compound	symmetry	system	method	result	measured
V₂Ir₉Cu	P4/mmm	-	DFT (r2SCAN)	calculated Eg^SOC 0.00 eV	-
rhombohedral LiNbO₃	R3c	-1% (112̄0) biaxial strain	hybrid DFT (HSE06)	cell volume per atom 10.4 A^3/atom	unstrained LiNbO3 (R3c): volume 10.63 Å³/atom (293 K, diffraction)
C₁₄H₂₈Co₃N₆O₂₀P₄	P1̄	-	r2SCAN+rVV10	C11 94.6 GPa; C12 19.1 GPa; C13 23.0 GPa; C22 74.3 GPa; C23 10.0 GPa; C33 44.6 GPa	-
SrIn2O4	Ama2	+1.5% biaxial strain in the (001) plane, other dimensions held	PET-OMAD-S+D3(BJ) (machine-learned potential)	E_strain 3.128 meV/atom; average in-plane normal stress (+ tensile, − compressive) 1.905 GPa	-